Computed values

r2SCAN+rVV10 with HSE06 band edges predicts that a tin-on-indium substitution in AgInTeS (Cc) (under the most favorable growth conditions for the defect) has a formation energy with the Fermi level at midgap of 0.44 eV.
r2SCAN with HSE06 band edges gives S on O's site in NaNO (P21/c) (site 4e at 0.03 0.15 0.86, in equilibrium with the phases into which the crystal would decompose) (remark: further charges may be stable) a formation energy (charge 0, Fermi level at VBM) of 6.58 eV.
r²SCAN gives RhSbSe3 (Pnma) a ∂Eg/∂p of -36.9 meV/GPa, a computed slope of Eg versus the natural logarithm of volume of 1.57 eV, a computed V(∂Eg^dir/∂V) of 1.02 eV and a bulk modulus of elasticity of 42.5 GPa.
r²SCAN predicts that a (001)-oriented LaCoGe surface (P4/nmm) has a work function of 2.00 eV.
r²SCAN gives ScAl3 (P63/mmc) a smallest aluminum–aluminum separation d_min of 2.76 Å and a Sc–Al nearest-neighbor distance of 2.93 Å.
derived from AMSET without the carriers' screening of phonons (r2SCAN's bands fitted to HSE06's, with spin-orbit coupling), and from the phonons' Boltzmann equation (r2SCAN) gives Cu2MgSiSe2S2 (C2) a figure of merit zT at 600 K and optimal electron doping, with κl scaled from its 300 K value of 0.14.
r²SCAN predicts that Cd4ZnSSe4 (R3m) has a heat of formation of -0.77 eV/atom.
r2SCAN+rVV10 predicts that Sr3NdGe4O12 (P4/mmm) has an energy width ΔE of the transparent range above the lowest plasmon resonance of 4.36 eV, a width of the spectral range with hyperbolic behavior of 0.00 eV, a chroma √(a*² + b*²) of 21, a CIE 1976 lightness (L*) of 17, an a* value of -4 and a CIELAB b* of -21.
In experiments on Sr2TiO4 (I4/mmm), the volume is 13.58 Å³/atom (diffraction). HSE06 gives K2NiF4-type Sr2TiO4 a volume per atom of 13.5 Å³ per atom.
r2SCAN+rVV10 gives CsMnScS3 (Cmcm) a hole mass parallel to the c-axis of 3.0 m0, a m*h,b of 5.6 m0 and a hole eff. mass (a direction) of 5.6 m0.
SevenNet-0 (machine-learned potential) gives Ir7Ga (Fm-3m) a bulk elastic modulus of 299 GPa.
r2SCAN with HSE06 band edges predicts that a tungsten interstitial in scheelite CaWO4 (remark: further charges may be stable) has a transition level (4+/3+) above Ev of 2.09 eV, a transition level (4+/3+) below Ec of 3.59 eV, a triple donor level (3+/2+) above Ev of 2.33 eV, a triple donor level (3+/2+) below Ec of 3.36 eV, a double donor level (2+/+) above Ev of 3.43 eV and a double donor level (2+/+) below Ec of 2.25 eV.